Calculated properties

At the DFT (r2SCAN) level, orthorhombic B6Cr2Pr (Immm, No. 71) shows a bulk modulus of 200 GPa.
At the DFT (r2SCAN) level, orthorhombic La5Rh4 (Pnma, No. 62) shows a bulk modulus of 70 GPa.
According to DFT (r2SCAN), Sc3Rh7P4 (C2/m) has a bulk modulus of 194 GPa.
At the DFT (r2SCAN) level, monoclinic O5Sc6 (C2/m, No. 12) shows a bulk modulus of 166 GPa.
According to DFT (r2SCAN), tetragonal Al5NbTi2 (P4/mbm, No. 127) has a bulk modulus of 127 GPa.
According to DFT (r2SCAN), orthorhombic BaN4ZnZr2 (Cmcm, No. 63) has a bulk modulus of 163 GPa.
According to PET-OMAD-S (machine-learned potential), rhombohedral CaN2Zr (R-3m, No. 166) has a bulk modulus of 164 GPa.
According to DFT (r2SCAN), orthorhombic La4Rh3Si (Pmm2, No. 25) has a bulk modulus of 72 GPa.
According to DFT (r2SCAN), orthorhombic BRh2 (Pnnm, No. 58) has a bulk modulus of 254 GPa.
At the DFT (PBEsol) level, hexagonal tungsten monophosphide (P-6m2, No. 187) shows a bulk modulus of 259 GPa.
At the DFT (PBEsol) level, monoclinic CoRhTa (C2/m, No. 12) shows a bulk modulus of 268 GPa.
According to r2SCAN+rVV10, monoclinic Ga4MgMnSe8 (C2, No. 5) has a bulk modulus of 41 GPa.
When FePO4 (P3121) is measured, the bulk modulus is 24.2 GPa (high-pressure neutron powder diffraction). According to DFT (r2SCAN), α-quartz-type FePO4 (P3121) has a bulk modulus of 25 GPa.
According to r2SCAN+rVV10, smirnite (Bi2O5Te) has a bulk modulus of 54 GPa.
According to DFT (r2SCAN), cubic V2W (Fd-3m, No. 227) has a bulk modulus of 249 GPa.
At the DFT (r2SCAN) level, tetragonal AgMg2Ni (P4/mmm, No. 123) shows a bulk modulus of 80 GPa.
According to DFT (r2SCAN), Rh7Sn (Fm-3m) has a bulk modulus of 252 GPa.
According to DFT (r2SCAN), orthorhombic Ir2Mg8Ru (Immm, No. 71) has a bulk modulus of 86 GPa.
At the DFT (r2SCAN) level, Sr4CaAl9 (R-3m) shows a bulk modulus of 46 GPa.
According to DFT (r2SCAN), tetragonal Ir2P2Sm (P4/nmm, No. 129) has a bulk modulus of 199 GPa.
At the DFT (r2SCAN) level, tetragonal Al3B2Fe5 (P4/mbm, No. 127) shows a bulk modulus of 153 GPa.
At the DFT (r2SCAN) level, Ti3O5 (C2/m) shows a bulk modulus of 193 GPa.
According to DFT (r2SCAN), Nb4AuC3 (P63/mmc) has a bulk modulus of 243 GPa.
At the r2SCAN+U level, monoclinic copper(II) metaborate (C2/c, No. 15) shows a bulk modulus of 213 GPa.